At the r2SCAN level, SrBi2B4O10 (space group P-1, #2) shows a frequency of the highest polar LO mode of 1484 cm⁻¹. Experimentally, Ag4Bi2O5 (Pnna) has a volume of 16.22 Å³/atom (diffraction). At the r2SCAN level, Ag4Bi2O5 (space group Pnna, #52) shows a volume per atom of 16.5 Å^3/atom. According to r2SCAN, RbSm2CuS4 (space group Cmcm, #63) has a per-axis rms displacement of Rb atoms from equilibrium at 0 K of 0.050 Å, a per-axis rms displacement of Sm atoms from equilibrium at 0 K of 0.035 Å, a per-axis rms displacement of Cu atoms from equilibrium at 0 K of 0.052 Å and a per-axis rms displacement of S atoms from equilibrium at 0 K of 0.052 Å. At the HSE06 level, LaPrCu2O2S2 (space group P4mm) (remark: 4f levels left out) shows a computed E_g^dir of 2.91 eV. According to DD-RSH-CAM, F vacancy in C22H8F8 (space group P-1) (site 2i at 0.49 0.99 0.35) has a (1−/0) charge transition level above the VBM of 2.68 eV and a (1−/0) charge transition level below the CBM of 2.20 eV. According to r2SCAN+rVV10, Pr(HSeO3)(SeO3) (space group Pca2_1, #29) has a density-of-states mass m_d* for holes of 5.6 m_e, a 300 K effective density of valence-band states N_V of 3.3e+20 per cm³ and an energy separation between the two highest valence bands of 0.00 eV. At the r2SCAN+rVV10 level, LuSeI (space group Pmmn, #59) shows a pressure coefficient of the band gap dE_g/dP of -153 meV/GPa, a computed bandgap volume deformation potential α_V of 2.33 eV, a computed slope of the minimum direct gap vs. ln(V/V_0) of 2.33 eV and an incompressibility K of 15.2 GPa. At the r2SCAN level, the (111) surface of Sr2ScF7 (space group P21/c) shows a specific surface energy of 0.64 J/m².